First-principles data

We ran DFT-r2SCAN on AcNbON₂ (P4mm, #99) and found that its E_hull is 0.0 meV atom⁻¹, its energy of cohesion is 6.52 eV atom⁻¹, its calculated density is 8.63 g cm⁻³ and its spin-orbit-corrected formation energy per atom is -2.044 eV atom⁻¹.
When CuFeCrO₃ (Cmcm, #63) is calculated with r²SCAN+U (remark: the magnetic order is undecided), the maximum atomic magnetic moment μ_max is 3.41 μB, the μ0M is 0.81 T and the unsigned degree of spin polarisation at EF is 24 %.
When TiRhPdAg (Pmmm) is calculated with TPSS, the density of states N(E) averaged over approximately EF ± 0.2 eV is 0.342 states/eV per atom and the average band velocity magnitude at EF is 2.860 10⁵ m/s.
When CuAu₂InO₆ (C2/c, #15) is calculated with HSE06 with spin–orbit coupling, the Seebeck coefficient at zero doping and 900 K with 1/τ(E) ∝ DOS(E) is -728 μV/K.
When positive charge carriers (holes) in Hf₂ZrPt₄Sb₄ (I4̄2m, #121) is calculated with r²SCAN with spin–orbit coupling (remark: The undoped crystal's own electrons and holes change the coefficient by 10 μV/K or more up to 10¹⁸ per cm³ at 900 K, and the second set's often at heavier doping and lower temperature too. Those values hang on the gap, and on giving electrons and holes the same relaxation time. HSE06 gives these bands a gap of 1.33 eV), the S at carrier concentration 1e+18 cm⁻³ and T = 600 K is 643 μV/K, the S at carrier concentration 1e+19 cm⁻³ and T = 600 K is 446 μV/K, the S at carrier concentration 1e+20 cm⁻³ and T = 600 K is 259 μV/K and the S at carrier concentration 1e+21 cm⁻³ and T = 600 K is 104 μV/K.
We ran DFT-HSE06 on Mn₆SiPo₄ (I4/mmm, #139) and found that its calculated band gap is 0.90 eV.
We ran PET-OMat-S (machine-learned potential) on RbGaBr₃ (C2/m, #12) and found that its E_f is -1.38 eV atom⁻¹.
We ran DFT-r2SCAN on CaHfN₂ (R3̄m, #166) (remark: without LO-TO splitting) and found that its top zone-centre optical mode is 633 cm⁻¹.
When Au₅Sn₆ (C2/m, #12) is calculated with DFT-r2SCAN, the spectral extent of optical hyperbolicity is 0.00 eV and the interband ε2 averaged over 800–2500 nm is 75.
We ran DFT-r2SCAN on Rh₄AuGa₃ (P4/mmm, #123) and found that its lightness (L*) is 78, its CIE 1976 a* coordinate is 0.00, its b* value is 3 and its CIELAB chroma C* is 3.
We ran r²SCAN+rVV10 on CdTe₂ (Pa3̄, #205) and found that its calculated density is 6.60 g cm⁻³, its energy above the convex hull of competing phases is 42 meV atom⁻¹ and its energy of cohesion is 2.40 eV atom⁻¹.
When Sc₃MoO₆ (R3̄, #148) is calculated with r²SCAN+U, the atomic volume is 12.1 Å³/atom.
We ran DFT-r2SCAN on ZnPt2Se3 (P-3m1) and found that its abs. cross section per particle volume (small sphere in water, 400–700 nm) is 12 μm²/μm³ and its abs. cross section per particle volume (small sphere in water, 700–1350 nm) is 5.2 μm²/μm³.
We ran r²SCAN+rVV10 on AgScTe2 (P-3m1) and found that its bulk elastic modulus is 60 GPa.
When Mn₃AlC (Pm3̄m, #221) is calculated with r²SCAN+DMFT at 600 K with a fixed double counting, the smaller of the magnetic-ion shares of the valence and conduction band edge states in DMFT, taken as 0 when no gap exists or a wide band sets it is 0.00 % and the site-averaged persistent magnetic moment μ_Mn in DMFT is 1.64 μB.
When EuAgAs (P6₃/mmc, #194) is calculated with DFT-PBEsol, the calculated density is 8.329 g cm⁻³, the average nearest-neighbour interatomic distance is 2.793 angstrom, the cell parameter a is 4.466 angstrom, the unit-cell edge length c is 7.728 angstrom and the average distance between Ag and its 3 nearest neighbours is 2.578 angstrom. Experiment gives it a density of 7.76 g/cm³ (Ni2In type, single crystal, X-ray density, X-ray diffraction) and a = 4.516, c = 8.107 Å.
When ScHfZr₂P₄ (P2/m, #10) is calculated with DFT-r2SCAN, the average Bader charge of Sc is 1.65 e, the average Bader charge of Hf is 1.85 e, the average Bader charge of Zr is 1.76 e and the average Bader charge of P is -1.76 e.
When BaZnGa₂Al (I4̄m2, #119) ([001] axis strained uniaxially by -2%) is calculated with DFT-r2SCAN, the cell parameter a is 4.479 angstrom, the unit-cell edge length c is 10.92 angstrom, the calculated density is 5.593 g cm⁻³, the average nearest-neighbour interatomic distance is 2.796 angstrom, the shortest bond length from Al to its first coordination sphere is 2.651 angstrom and the longest Al bond length in the first coordination shell is 2.651 angstrom.
We ran DFT-HSE06 on KCuSiC (P4mm, #99) and found that its effective mass of electrons is 0.43 m_0.
We ran DFT-r2SCAN on LaNi2GaSn (P4/nmm) and found that its real part ε1 of the complex permittivity for 633 nm light is -4.2 and its imaginary dielectric function ε2(633 nm) is 13.
We ran SCAN on Cs₂Cd₂O₃ (P2₁/c, #14) and found that its net spin moment is 0.00 Bohr magnetons per atom.
We ran r²SCAN+rVV10 on C₁₄H₂₀Br₃IN₂ (C2/c, #15) and found that its electric field gradient Vzz at N is 2.25 ×10²¹ V/m², its asymmetry parameter η of the N EFG tensor is 0.85, its absolute value of the nuclear quadrupole coupling constant of nitrogen is 1.11 MHz, its highest N NQR frequency is 1.07 MHz, its electric field gradient Vzz at I is 160 ×10²¹ V/m² and its asymmetry parameter η of the I EFG tensor is 0.01.
When Si7C (Pm) is calculated with DFT-r2SCAN, the shortest bond length from C to its first coordination sphere is 1.944 angstrom and the longest C bond length in the first coordination shell is 2.096 angstrom.
We ran DFT-r2SCAN on Ba₂NiZn₃Ge₄ (P4̄m2, #115) and found that its ħω_p (intraband, unscreened) is 4.19 eV, its minimum unscreened ħω_p over polarizations is 2.59 eV, its lowest volume plasmon energy Ep is 12.33 eV, its solar absorptance at zero transmittance is 41 %, its daylight transmission at 10 nm thickness is 27 % and its spectral extent of optical hyperbolicity is 0.00 eV.
We ran DFT-r2SCAN on CeZn₂ (Imma, #74) and found that its electric field gradient Vzz at Zn is 1.75 ×10²¹ V/m², its asymmetry parameter η of the Zn EFG tensor is 0.34, its absolute value of the nuclear quadrupole coupling constant of zinc is 5.17 MHz and its highest Zn NQR frequency is 1.52 MHz.
We ran DFT-r2SCAN on Mg₃RhSn₂ (Immm, #71) and found that its imaginary part of the interband dielectric function at 3 eV is 11 and its imaginary part of the interband dielectric function at 5 eV is 6.8.
We ran r²SCAN+D3(BJ) on Sr₃SSe₂ (P3̄m1, #164) (P = 0.5 GPa) and found that its lowest optical phonon frequency at Γ (imaginary shown as negative) is 83.96 cm⁻¹, its average ε∞ is 4.613, its directionally averaged long-wavelength refractive index is 2.148 and its birefringence Δn (ne − no) is -0.003.
When Y6SnAs2Se3 (C2/m) is calculated with r²SCAN+rVV10, the occupied As 4s band centre relative to EF is -11.38 eV, the number of electrons in occupied 4p states per As atom is 4.0, the occupied As 4p band centre relative to EF is -3.27 eV, the number of electrons in occupied 4p states per Se atom is 4.7 and the occupied Se 4p band centre relative to EF is -4.82 eV.
When Zn vacancy in MgHgZn2S4 (I-42m) is calculated with r²SCAN with HSE06 band edges (remark: further charges may be stable), the emission FWHM at 300 K for electron capture in charge state -1 is 0.41 eV.
We ran TM on TiNbWRu₃ (P4mm, #99) and found that its E_f is -0.24 eV atom⁻¹.
When F(S) in ullmannite-type BiIrS (growth conditions most conducive to defect formation) is calculated with r²SCAN with HSE06 band edges, the E_f(q = +1, EF = E_VBM) is 1.42 eV, the E_f(q = 0, EF = E_VBM) is 2.59 eV and the E_f(q = -1, EF = E_VBM) is 3.80 eV.
When La3PtAg2 (Cmmm) is calculated with DFT-r2SCAN, the avg. Bader vol. (La) is 23.4 Å^3, the avg. Bader vol. (Pt) is 30.6 Å^3 and the avg. Bader vol. (Ag) is 29.0 Å^3.